amorphous SiO2/HfO2 interface modified by an oxide layer of 75 at.% Nb and 25 at.% Sm on a cation basis; r²SCAN (remark: a learned potential made the glass); Vth change -0.210 V; added stack thickness Δt 3.24 Å; per-cation energy referenced to the corresponding crystalline oxide -0.147 eV
ThCr2Si2-type PrCo2Si2 (I4/mmm, #139); r²SCAN; volume-normalised absorption cross-section of a small spherical particle in water over 400–700 nm 17 μm²/μm³; volume-normalised absorption cross-section of a small spherical particle in water over 700–1350 nm 9.1 μm²/μm³
antiperovskite Sc3InB (Pm-3m, #221); r²SCAN; cell volume per atom 20.5 Å³ per atom [measured: volume 18.96 Å³/atom (diffraction)]
Zr6Pt2C (P2_1/c, #14); r²SCAN; density of states at the Fermi level with spin-orbit coupling 0.61 per eV per atom; E_coh with spin-orbit coupling 6.46 eV/atom
MgIn2S4 (Fd-3m), F on S's site; HSE (remark: further charges may be stable); (+1/0) CTL above the VBM 2.70 eV; (+1/0) CTL below the CBM 0.05 eV
BeGaAsTe (P3m1, #156), (11-20) slab; r²SCAN+rVV10; surface ionization potential 5.04 eV
NaGaH3 (P2_1/c, #14); r²SCAN; hole effective mass along a direction 21° from [101] 0.68 m_0; hole effective mass along [010] 1.1 m_0; hole effective mass along a direction 9° from [10−1] 12 m_0
Y2VO5 (C2/c, #15), 300 K; r²SCAN+U; C_V/V 2.30 MJ/(m³ K)